Ag6Ga3Al2 (space group R-3m, #166)
functional: r²SCAN
E above hull: 65 meV atom⁻¹
cohesive energy per atom: 2.97 eV atom⁻¹
DOS at EF: 0.32 per eV per atom
bare Sommerfeld coefficient: 8.4 mJ/(mol K²)
density ρ: 8.18 g/cc

Sc5IrZn4 (space group P4/mmm, #123)
functional: r²SCAN
E above hull: 19 meV atom⁻¹
cohesive energy per atom: 3.87 eV atom⁻¹
DOS at EF: 0.68 per eV per atom
bare Sommerfeld coefficient: 16.1 mJ/(mol K²)
density ρ: 6.24 g/cc
E_form (SOC): -0.551 eV atom⁻¹

CaC4O4 (space group I41/amd)
functional: r²SCAN
heat capacity at constant volume (50 K): 37.8 J/(mol K)
heat capacity at constant volume (100 K): 77.4 J/(mol K)
heat capacity at constant volume (200 K): 115.2 J/(mol K)
heat capacity at constant volume (298 K): 138.6 J/(mol K)
heat capacity at constant volume (600 K): 179.1 J/(mol K)
heat capacity at constant volume (1000 K): 202.5 J/(mol K)

KNaPtTe2 (space group Cmc21, #36)
functional: r2SCAN+rVV10, harmonic, at constant volume
harmonic heat capacity CV at 298 K (r2SCAN): 121.0 J/(mol K)

CaZrZn (space group I4/mmm, #139)
functional: r²SCAN
E above hull: 107 meV atom⁻¹
cohesive energy per atom: 3.19 eV atom⁻¹
DOS at EF: 0.75 per eV per atom
bare Sommerfeld coefficient: 5.28 mJ/(mol K²)
density ρ: 4.36 g/cc

Ta5W (space group Cmmm)
functional: r²SCAN
E above hull: 14 meV atom⁻¹
cohesive energy per atom: 7.99 eV atom⁻¹
DOS at EF: 1.07 per eV per atom
bare Sommerfeld coefficient: 15.06 mJ/(mol K²)
density ρ: 17.08 g/cc
E_form (SOC): -0.032 eV atom⁻¹

Sr2C2I (space group P-1)
functional: r2SCAN+rVV10
E above hull: 32 meV atom⁻¹
cohesive energy per atom: 4.89 eV atom⁻¹
DOS at EF: 0.24 per eV per atom
bare Sommerfeld coefficient: 2.80 mJ/(mol K²)
density ρ: 4.21 g/cc
E_form (SOC): -0.729 eV atom⁻¹

perovskite SrIrO3 (space group Pnma)
functional: r²SCAN
E above hull: 50 meV atom⁻¹
cohesive energy per atom: 5.28 eV atom⁻¹
DOS at EF: 0.40 per eV per atom
bare Sommerfeld coefficient: 4.70 mJ/(mol K²)
density ρ: 8.85 g/cc
E_form (SOC): -1.829 eV atom⁻¹
measured: Sommerfeld coefficient 3 mJ/(mol K²)

Y3TiN4 (space group Cmmm, #65)
functional: PBEsol+DMFT
electronic specific-heat coefficient γ: 3.920 mJ/(mol K²)

Zr11Co4Zn9 (space group Cmmm, #65)
functional: r²SCAN
E above hull: 8 meV atom⁻¹
cohesive energy per atom: 4.27 eV atom⁻¹
DOS at EF: 0.55 per eV per atom
bare Sommerfeld coefficient: 31.2 mJ/(mol K²)
density ρ: 7.28 g/cc

Ti2NbFe5B2 (space group P4/mbm, #127)
functional: r²SCAN
E above hull: 202 meV atom⁻¹
cohesive energy per atom: 5.38 eV atom⁻¹
DOS at EF: 0.42 per eV per atom
bare Sommerfeld coefficient: 9.8 mJ/(mol K²)
density ρ: 7.45 g/cc

a-Zr0.8Hf0.2O2
functional: r2SCAN+rVV10
remark: a learned potential made the glass
vibrational entropy at 300 K: 2.31 k_B per atom
zero-point energy: 67.8 meV atom⁻¹

Fe5SbAs3 (space group Imm2, #44), sheared by +6.75% between the [001] and [100] axes
functional: PBEsol+DMFT
electronic specific-heat coefficient γ: 93.06 mJ/(mol K²)

ZrMoSi2C4 (space group P3m1, #156), P3m1 site ordering, fraction of unlike pairs = 20%
functional: PBEsol+DMFT
electronic specific-heat coefficient γ: 4.664 mJ/(mol K²)

alpha-WB (space group I41/amd)
functional: r²SCAN
mass-specific heat capacity at room temperature: 0.197 J/(g K)
electronic specific heat Cel: 0.4 J/(mol K)

Sc3Ti3FeBiSb (space group P-62m, #189)
functional: PBEsol+DMFT
electronic specific-heat coefficient γ: 59.958 mJ/(mol K²)

Sc4Mg3Cu (space group P4/mmm, #123)
functional: r²SCAN
E above hull: 19 meV atom⁻¹
cohesive energy per atom: 3.22 eV atom⁻¹
DOS at EF: 0.77 per eV per atom
bare Sommerfeld coefficient: 14.48 mJ/(mol K²)
density ρ: 3.00 g/cc

ZnS2O7 (space group P-1)
functional: r²SCAN
vibrational entropy S_vib at T = 50 K: 16 J/(mol K)
vibrational entropy S_vib at T = 100 K: 52 J/(mol K)
vibrational entropy S_vib at T = 200 K: 120 J/(mol K)
vibrational entropy S_vib at T = 298 K: 177 J/(mol K)
vibrational entropy S_vib at T = 600 K: 307 J/(mol K)
vibrational entropy S_vib at T = 1000 K: 421 J/(mol K)

Zr2Co3NiSi4 (space group P-4m2, #115)
functional: PBEsol+DMFT
electronic specific-heat coefficient γ: 21.29 mJ/(mol K²)

NiRuSi (space group Pnma)
functional: r²SCAN
E above hull: 81 meV atom⁻¹
cohesive energy per atom: 5.65 eV atom⁻¹
DOS at EF: 0.68 per eV per atom
bare Sommerfeld coefficient: 4.80 mJ/(mol K²)
density ρ: 8.75 g/cc

Ni4Rh4Zn (space group I4/mmm, #139)
functional: r²SCAN
E above hull: 55 meV atom⁻¹
cohesive energy per atom: 4.69 eV atom⁻¹
DOS at EF: 0.73 per eV per atom
bare Sommerfeld coefficient: 15.57 mJ/(mol K²)
density ρ: 10.49 g/cc

Ir5CuAl4 (space group P4/mmm, #123)
functional: r²SCAN
E above hull: 27 meV atom⁻¹
cohesive energy per atom: 6.21 eV atom⁻¹
DOS at EF: 0.23 per eV per atom
bare Sommerfeld coefficient: 5.4 mJ/(mol K²)
density ρ: 14.14 g/cc
E_form (SOC): -0.793 eV atom⁻¹

a-Te56S20As15Ge9
functional: r2SCAN+rVV10
remark: a learned potential made the glass
vibrational entropy at 300 K: 5.34 k_B per atom
zero-point energy: 25.0 meV atom⁻¹

antiperovskite Sr3SnO (space group Pm-3m, #221)
functional: r2SCAN+rVV10
E above hull: 0.0 meV atom⁻¹
cohesive energy per atom: 4.17 eV atom⁻¹
DOS at EF: 0.003 per eV per atom
bare Sommerfeld coefficient: 0.040 mJ/(mol K²)
density ρ: 4.91 g/cc
E_form (SOC): -1.745 eV atom⁻¹
measured: density 4.78 g/cm³ (perovskite type)